Simulation summary

Calculations on hexagonal ScS (scandium monosulfide) in P63/mmc with r2SCAN+rVV10 yield a N(E) within ~0.2 eV of EF of 0.530 states/eV per atom, an average Fermi velocity of 4.400 10⁵ m/s, a Voigt–Reuss–Hill shear modulus of 70.59 GPa, a polycrystalline Young's modulus (Hill) of 173.8 GPa, an elastic tensor component C11 of 175.8 GPa and an elastic tensor component C12 of 52.46 GPa. With GGA-PBEsol, we obtain for orthorhombic In3 S1 in Imm2 a N(E) within ~0.2 eV of EF of 0.261 states/eV per atom and an average Fermi velocity of 8.227 10⁵ m/s. Calculations on In4GaN4As in I-4m2 with MS0 yield a N(E) within ~0.2 eV of EF of 0.131 states/eV per atom. With r²SCAN, we obtain for tetragonal Co2 Fe1 Pt1 in P4mm a N(E) within ~0.2 eV of EF of 0.780 states/eV per atom, an average Fermi velocity of 3.606 10⁵ m/s, a spin polarisation in the vicinity of the Fermi level of -64.13 % and a maximum atom-resolved spin moment of 3.037 Bohr magnetons. Calculations on trigonal Pt2 S1 Se5 Sn1 in P3m1 with rev-vdW-DF2+SOC yield a N(E) within ~0.2 eV of EF of 0.165 states/eV per atom. With r2SCAN+SOC, we obtain for tetragonal Al5 Rh4 Ta1 in P4/mmm a N(E) within ~0.2 eV of EF of 0.292 states/eV per atom. Calculations on BaSrAuGe in R3m with GGA-PBEsol yield a N(E) within ~0.2 eV of EF of 0.870 states/eV per atom, an average Fermi velocity of 2.458 10⁵ m/s, a Voigt–Reuss–Hill shear modulus of 8.55 GPa, a polycrystalline Young's modulus (Hill) of 22.46 GPa, an elastic tensor component C11 of 56.96 GPa and an elastic tensor component C12 of 15.29 GPa. With r2SCAN+D3(BJ)-ATM, we obtain for tetragonal Au1 Pt2 Zn3 in P4/mmm (under an applied pressure of 4.5 GPa) a N(E) within ~0.2 eV of EF of 0.245 states/eV per atom. Calculations on cubic Bi1 In1 Ni1 in F-43m with GGA-PBEsol yield a N(E) within ~0.2 eV of EF of 0.419 states/eV per atom, an average Fermi velocity of 7.681 10⁵ m/s, a Voigt–Reuss–Hill shear modulus of 28.97 GPa, a polycrystalline Young's modulus (Hill) of 78.01 GPa, an elastic tensor component C11 of 142.4 GPa and an elastic tensor component C12 of 55.64 GPa. With HSE, we obtain for trigonal As1 C1 Cr4 Mg2 in P-3m1 a N(E) within ~0.2 eV of EF of 0.370 states/eV per atom, a spin polarisation in the vicinity of the Fermi level of 7.17 % and a maximum atom-resolved spin moment of 3.987 Bohr magnetons. With HISS+SOC, we obtain for tetragonal Cu2 Pt1 Ti1 in I4/mmm a N(E) within ~0.2 eV of EF of 0.502 states/eV per atom and an average Fermi velocity of 4.553 10⁵ m/s. Calculations on orthorhombic SrRuO3 (SRO) in Imma (+1% isotropic strain within the (010) plane) with r²SCAN yield a N(E) within ~0.2 eV of EF of 0.253 states/eV per atom, a spin polarisation in the vicinity of the Fermi level of -95.50 %, a maximum atom-resolved spin moment of 1.430 Bohr magnetons, an E_strain of 2.603 meV atom⁻¹ and a mean in-plane stress σ∥ (positive = tensile) of 3.779 GPa. Measurements on unstrained SrRuO3 (Pnma) find an ordered moment of 1.4 μB (for Ru, neutron powder diffraction). Calculations on Nb2Mn3Mo in R-3m with r2SCAN+rVV10 (remark: doubtful) yield a N(E) within ~0.2 eV of EF of 0.704 states/eV per atom, a spin polarisation in the vicinity of the Fermi level of 32.66 % and a maximum atom-resolved spin moment of 2.229 Bohr magnetons. Calculations on rhombohedral As4 Ga4 N1 Sb1 in R3m with rMS-RPBEl yield a N(E) within ~0.2 eV of EF of 0.029 states/eV per atom. With r²SCAN, we obtain for hexagonal Ni1 P1 Ta1 in P63/mmc (at the lattice parameters of HfNiP) a N(E) within ~0.2 eV of EF of 0.298 states/eV per atom, a maximum atom-resolved spin moment of 0.000 Bohr magnetons, an intraband plasma frequency ωp (isotropic average) of 1.952 eV, an in-plane Drude plasma frequency of 1.926 eV, a c-axis unscreened plasma energy of 2.003 eV and a direction-averaged ρλ of 39.74 10⁻¹⁶ Ω m². With r2SCAN+D3(BJ), we obtain for trigonal Hf2 Te6 Ti1 in P-3m1 a N(E) within ~0.2 eV of EF of 0.294 states/eV per atom.